DFT results

Within BEEF-vdW, cubic indium niobate (InNbO₄) [F4̄3m, no. 216] is found to have a theoretical smallest direct gap of 3.867 eV. orthorhombic Cr₂Se₂IBr [Pmm2, no. 25] was studied in r²SCAN+rVV10 shifted to the HSE06 gap, where its theoretical onset above band gap equals 0.09 eV, its onset of direct absorption at 10 per μm equals 1.25 eV and its efficiency of an ideal solar cell 0.5 μm thick by direct absorption equals 28.0 %. Within DFT (r2SCAN), tetragonal ScMg₂Sb [P4/mmm, no. 123] is found to have a shear modulus of 34.6 GPa, a Young's modulus of 86.3 GPa, a Poisson ratio of 0.25, a density of 4.12 g/cm³, a hydrostatic bulk modulus of 56.5 GPa and a universal anisotropy index of 0.31. Within DFT (r2SCAN), monoclinic NaY₅W₁₂O₃₂ [P2/m, no. 10] is found to have a formation energy of -2.52 eV/atom. cubic TiTa₂Mo [F4̄3m, no. 216] was studied in r²SCAN+rVV10, where its shear modulus equals 47 GPa and its Young's modulus equals 131 GPa. Within DFT (r2SCAN), tetragonal PdPt₁₂Zn₃ [P4/mmm, no. 123] is found to have an electrons per atom (filled shells, Pd 4d) of 9.2, a band centre from the Fermi level (filled shells, Pd 4d) of -2.87 eV, an electrons per atom (filled shells, Pt 5d) of 9.0, a band centre from the Fermi level (filled shells, Pt 5d) of -3.36 eV, an electrons per atom (filled shells, Zn 3d) of 10 and a band centre from the Fermi level (filled shells, Zn 3d) of -7.19 eV. Within DFT (r2SCAN), MgPd4Al3 [P4/mmm] is found to have a states at the Fermi level per eV per atom of its element (Pd 4d) of 0.21 and a states at the Fermi level per eV per atom of its element (Al 3p) of 0.37. Within r²SCAN+D4, Cs3KI4 [Cmmm] is found to have a theoretical band gap of 4.45 eV. In the lab, Ni2MnGa (Fm-3m) shows a formation enthalpy of -119 kJ/mol (by high-temperature direct reaction calorimetry). Within PBE+D3, L21 Ni₂MnGa is found to have a formation energy of -0.30 eV/atom. SrGa2Se4 [Cccm] was studied in DFT (r2SCAN), where its Frohlich coupling (hole) equals 1.5 and its Frohlich coupling (electron) equals 0.99. triclinic (2,2'-bipyridine)tetrachloroplatinum(IV) (PtC₁₀N₂H₈Cl₄) [P1̄, no. 2] was studied in r²SCAN+rVV10, where its electron density of states mass equals 2.0 m_e, its effective density of conduction states at 300 K equals 6.9e+19 per cm³, its distance to the next conduction band equals 0.44 eV, its hole density of states mass equals 19 m_e, its effective density of valence states at 300 K equals 2e+21 per cm³ and its distance to the next valence band equals 0.32 eV. Within r²SCAN+U, K2CuCoF6 [P4/mmm] is found to have a states at the Fermi level of 0.10 per eV per atom.